- Al3GaW3Ge2 (space group No. 5): DFT (r2SCAN) volume 15.0 Å³ per atom
- CsPF6 (space group No. 148): DFT (r2SCAN) volume 16.1 Å³ per atom
- Ag2Sb2TeSe (space group P21/c), 2 + 2 superlattice: PET-OMat-S (machine-learned potential) volume 32.0 Å³ per atom
- Rh4ScSr2Sb3 (space group No. 115): DFT (r2SCAN) volume 21.7 Å³ per atom
- ordered Ba0.5Sr0.5O (space group No. 187), ε_[11-20] = +1%, uniaxial: rigid-ion Morse (force field) volume 19.0 Å³ per atom
- MgAg2SiSe4 (space group Pmn21): DFT (r2SCAN) volume 25.1 Å³ per atom
- Ni2V4O9 (space group Cc): r2SCAN+U volume 9.9 Å³ per atom
- C2H6KN4O4P (space group Fdd2): r2SCAN+rVV10 volume 9.8 Å³ per atom
- AgNi2S4 (space group No. 10), (001) plane strained biaxially by -0.8%: DFT (PBEsol) volume 16.4 Å³ per atom
- C10H12I4N2Pb (space group No. 14): r2SCAN+rVV10 volume 14.9 Å³ per atom
- Sc2Co2Al (space group Immm): DFT (r2SCAN) volume 15.9 Å³ per atom
- rock-salt AlN, ε_[001] = +1.5%, uniaxial: CHGNet 0.3.0+D3(BJ) (machine-learned potential) volume 8.2 Å³ per atom; vs measured: unstrained AlN (P63mc): volume 10.43 Å³/atom (diffraction)
- NbTi3As5 (space group No. 12): r2SCAN+rVV10 volume 17.8 Å³ per atom
- SiCO2Cl (space group No. 12): DFT (r2SCAN) volume 20.3 Å³ per atom
- TiSb3P6O24 (space group No. 146): r2SCAN+U volume 13.5 Å³ per atom
- AlFeSi (space group No. 107): DFT (r2SCAN) volume 12.1 Å³ per atom
- YScPd2Al4 (space group Amm2): DFT (r2SCAN) volume 18.1 Å³ per atom
- Ni2PtTe3S3 (space group No. 146): rev-vdW-DF2 volume 19.3 Å³ per atom
- Pb5Ba (space group No. 191): DFT (PBEsol) volume 31.9 Å³ per atom
- Fe2ZnO4 (space group No. 156): r2SCAN+U volume 10.8 Å³ per atom; vs measured: Fe2ZnO4 (Fd-3m): volume 10.74 Å³/atom (diffraction)
- Ga4ZnAu3Ca2 (space group No. 115): DFT (r2SCAN) volume 19.9 Å³ per atom
- Nb3InBi (space group I4/mmm): r2SCAN+rVV10 volume 21.8 Å³ per atom
- AuRu2Sc3 (space group No. 123): DFT (r2SCAN) volume 17.2 Å³ per atom
- PrSrKBr6 (space group No. 163): r2SCAN+rVV10 volume 38.3 Å³ per atom
- AlAuPt2 (space group No. 123): hybrid DFT (HSE06) volume 15.2 Å³ per atom
- AuBaP (space group No. 187): PET-OMat-S (machine-learned potential) volume 26.4 Å³ per atom
- Sn7Rh12Sr2 (space group No. 174): DFT (r2SCAN) volume 18.6 Å³ per atom
- RhAgS2 (space group No. 166): hybrid DFT (HSE06) volume 19.3 Å³ per atom
- Rh3Zr2Ca (space group No. 123): DFT (r2SCAN) volume 18.8 Å³ per atom
- Hf2NbMn8Al (space group P3m1): DFT (r2SCAN) volume 14.9 Å³ per atom
- La2LuV3O12 (space group C2/c): DFT (r2SCAN) volume 12.7 Å³ per atom
- Zn3IrSr3 (space group No. 12): DFT (r2SCAN) volume 27.0 Å³ per atom